Crystal; Space group; System; Functional; Volume [Å³ per atom]; expt.
SnSiGe2; I-42d; -1.5% isotropic strain within the (001) plane; PBEsol; 24; -
Be2SiO4; I-4; -; r2SCAN; 9; Be2SiO4 (R-3): volume 8.75 Å³/atom (298 K, diffraction)
delafossite CuRhO2; R-3m; -; r2SCAN; 12; volume 11.71 Å³/atom (diffraction)
MgCd2MoO6; C2/m; -; r2SCAN; 11; -
Na2Ca(CO3)2; R-3; -; r2SCAN; 12; Na2Ca(CO3)2 (Pbca): volume 12.20 Å³/atom (296 K, diffraction)
Hf3Rh3Ge2As; P-62m; -; r2SCAN; 16; -
GeSi3; P3m1; -1.6% isotropic strain within the (0001) plane; PBEsol; 20; -
Zn4Se3O; P-43m; -; revPBE+D3(BJ); 19; -
Li2C2; Immm; -; r2SCAN; 12; volume 11.99 Å³/atom (diffraction)
NaCl-type RbBr; -; -; PBE; 43; volume 40.65 Å³/atom (diffraction)
La2Fe2Si2C; C2/m; -; r2SCAN; 18; -
V7S8; P-3m1; -; PBE; 15; -